According to r2SCAN+rVV10, monoclinic Sr2Mg3Se5 (C2/m, No. 12) has a ΔH_f of -1.77 eV atom⁻¹.
According to DFT-r2SCAN, orthorhombic YMg2Pd (Cmcm, No. 63) has an average net Bader charge per Y atom of 1.46 e, an average net Bader charge per Mg atom of 1.05 e and an average net Bader charge per Pd atom of -3.39 e.
According to DFT-r2SCAN, rhombohedral Pb3GeO8 (R-3, No. 148) has a ΔH_f of -1.09 eV atom⁻¹.
At the GAM level, monoclinic NiP2 (C2/c, No. 15) ((010) plane strained biaxially by +3%) shows a strain energy per atom of 17.93 meV atom⁻¹ and an average of the two in-plane principal stresses (tension taken as positive) of 6.286 GPa.
According to DFT-r2SCAN, La2CuPdO6 (P21/c) has a magnetic moment at the Cu site of 0.67 μB and a magnetic moment at the Pd site of -0.08 μB.
At the PET-OMat-S (machine-learned potential) level, tetragonal FeCoNi4Zn2C2 (I4/mmm, No. 139) shows a stiffness matrix element C44 of 74.92 GPa, a ν_H of 0.319, a longitudinal wave velocity of the polycrystalline aggregate of 6.325 km/s, a polycrystalline transverse sound velocity of 3.261 km/s and a θ_D from elastic constants of 495.8 K.
According to HISS, tetragonal Ti4Ni4In2BiSb (I-4, No. 82) has an incompressibility of 142 GPa.
At the r2SCAN+rVV10 level, rhombohedral SrReCl6 (R-3, No. 148) shows an average Bader volume of Sr of 19.5 Å^3, an average Bader volume of Re of 13.3 Å^3 and an average Bader volume of Cl of 29.5 Å^3.
According to DFT-r2SCAN, triclinic Ag5TeSe4 (P-1, No. 2) has a partial DOS of Ag 4d states at E_F per eV and Ag atom of 0.016, a partial DOS of Te 5s states at E_F per eV and Te atom of 0.005, a partial DOS of Te 5p states at E_F per eV and Te atom of 0.45 and a partial DOS of Se 4p states at E_F per eV and Se atom of 0.11.
According to DFT-r2SCAN, monoclinic Ba2MgReN4 (P21/m, No. 11) has a partial DOS of Ba 5d states at E_F per eV and Ba atom of 0.55, a partial DOS of Re 5d states at E_F per eV and Re atom of 1.17 and a partial DOS of N 2p states at E_F per eV and N atom of 0.22.
According to DFT-r2SCAN, hexagonal Yb2Ni12As7 (P-6, No. 174) (remark: doubtful) has a density of states within about 0.4 eV of the Fermi energy of 1.256 states/eV per atom.
At the DFT-HSE06 level, monoclinic TlBaMg3V3O12 (C2/c, No. 15) (temperature: 300) shows a c-axis lattice thermal conductivity at 300 K from the Boltzmann transport equation with HSE06 of 1.55 W/mK.
According to r2SCAN+D3(BJ), monoclinic HfSe3 (P21/m, No. 11) has a unit-cell parameter a of 5.397 angstrom, a lattice parameter b of 3.723 angstrom and a c lattice constant of 9.457 angstrom. Experimentally, it has a = 5.379 Å (295 K, powder X-ray diffraction, on the paper's own axes).
According to DFT-r2SCAN, Be2O(CN2) (P-4m2) has a net magnetization of 0.00 Bohr magnetons per atom.
According to optPBE-vdW, rhombohedral SrRhZnIn (R3m, No. 160) (remark: doubtful: it includes the strain energy of another functional's geometry) has a ΔH_f of -0.39 eV atom⁻¹.
According to DFT-HSE06, rhombohedral K2Ge(IO3)6 (R-3, No. 148) has a computed direct band gap of 4.70 eV, a computed fundamental gap including spin–orbit effects of 4.48 eV and a computed min. direct gap (incl. SOC) of 4.64 eV.
According to r2SCAN with HSE06 band edges, N replacing O in monoclinic BaW2TeO9 (P21, No. 4) (at (0.21, 0.68, 0.06), Wyckoff 2a) has an acceptor ionization energy (0/-) of 1.77 eV and a (0/-) level's depth below the conduction band minimum of 2.84 eV.
According to DFT-r2SCAN, Mg31ZnO32 (Pm-3m) has a high-frequency dielectric constant ε_∞ of 3.04, a lattice contribution to the permittivity ε_latt of 7.00, a real part of the refractive index of 1.74, a Δn of 0.000, an optical reflectivity at photon energies below E_g of 0.074 and an electronic polarizability of 57.6 Å³ per formula unit.
At the r2SCAN+rVV10 level, monoclinic C6H11N9O10 (P21, No. 4) shows an electron density-of-states effective mass of 17 m_0, a N_c at 300 K of 1.8e+21 per cm³, a splitting between the lowest and second-lowest conduction bands of 0.00 eV, a hole effective mass of 7.5 m_0, a DOS effective mass m*_DOS (holes) of 6.3 m_0 and an effective valence band density of states (300 K) of 4e+20 per cm³.
According to r2SCAN+rVV10, CuAuCl4 (C2/c) has a computed band gap of 0.65 eV.
According to r2SCAN+rVV10 with HSE06 band edges, Cmcm HfSi2(001) on top of P-3m1 La2O3(01-11) (remark: this method failed a lab check: a barrier's change between two metals on one substrate) has an n-type Schottky barrier of 1.59 eV and a p-type Schottky barrier of 3.68 eV.
According to r2SCAN+rVV10 with HSE06 band edges, single-layer h-BN supported on Rh(100) has an n-type Schottky barrier of 2.671 eV and a p-type Schottky barrier of 2.95 eV.
According to r2SCAN+rVV10, R-3m KErTe2(11-20)/Cc Cu2SnS3(010) has a work of separation of 0.66 J m⁻², a d_min (film–substrate) of 2.70 angstrom and an interface dipole potential of -1.06 eV.
According to DFT-r2SCAN, tetragonal Bi2SnTe (I-42d, No. 122) has a minimum optical phonon frequency ω_min at the Γ point (imaginary modes negative) of -44.42 1/cm.
According to r2SCAN+U shifted to the HSE06 gap, monoclinic Sr2TaVO6 (P21/c, No. 14) has a n(589 nm) at 42° from the b axis of 2.17, a refractive index for 589 nm light polarised at an angle of 43° to the a-axis of 2.23 and a refractive index at 589 nm approximately along c* of 2.26.
At the DFT-r2SCAN level, Sr2Cu2In3 (C2/m) shows a zz component of the Sr electric-field-gradient tensor in its principal axis system of -4.70 ×10²¹ V/m², an asymmetry parameter of the electric field gradient at Sr of 0.90, an abs(C_Q) for Sr of 34.7 MHz, a highest Sr NQR frequency of 5.38 MHz, a zz component of the Cu electric-field-gradient tensor in its principal axis system of 2.20 ×10²¹ V/m² and an asymmetry parameter of the electric field gradient at Cu of 0.39.
At the DFT-r2SCAN level, CsCl-type ZrRu shows a Drude plasma energy of 4.8 eV, an rms Fermi velocity √⟨v_F²⟩ of 0.80 ×10⁶ m/s, a logarithmic moment ω_ln of the Eliashberg function of 21 meV, an Allen–Dynes root-mean-square phonon frequency ω_2 of 22 meV, an EPC constant λ × second moment of the phonon energy ⟨ω²⟩ of 77 meV² and a phonon energy ħω where cumulative λ(ω) reaches λ/2 of 22 meV.
According to DFT-r2SCAN, a (111)-oriented surface of orthorhombic Sr3Rh8B6 (Fmmm, No. 69) (outermost layer half a plane of Sr, subsurface Rh) has a work function φ of 3.11 eV.
According to DFT-r2SCAN, tetragonal Y2NiIr3Ga4 (P-4m2, No. 115) has a dip position in the reflection spectrum of 490 nm and a reflectance at the local minimum of the reflection spectrum of 51 %.
At the DFT-HSE06 level, Si replacing B in orthorhombic CaGaO(BO3) (Ccc2, No. 37) shows a (+/0) level relative to the valence band maximum of 4.87 eV, a donor ionization energy (+/0) of 0.99 eV, an acceptor ionization energy (0/-) of 5.08 eV and a (0/-) level's depth below the conduction band minimum of 0.77 eV.
At the r2SCAN+rVV10 level, R-3m RbHoS2(11-20) on Pnma GeSe(100), fit 2 shows a work of separation of 0.432 J m⁻², a d_min (film–substrate) of 2.43 angstrom and an interface dipole potential of -0.957 eV.
At the HSE06 with spin–orbit coupling level, electron transport in rhombohedral Ba3SrZn2W2O12 (R3m, No. 160) shows a thermopower at 600 K for a doping level of 1e+18 cm⁻³ of -746 μV K⁻¹, a thermopower at 600 K for a doping level of 1e+19 cm⁻³ of -548 μV K⁻¹, a thermopower at 600 K for a doping level of 1e+20 cm⁻³ of -350 μV K⁻¹ and a thermopower at 600 K for a doping level of 1e+21 cm⁻³ of -160 μV K⁻¹.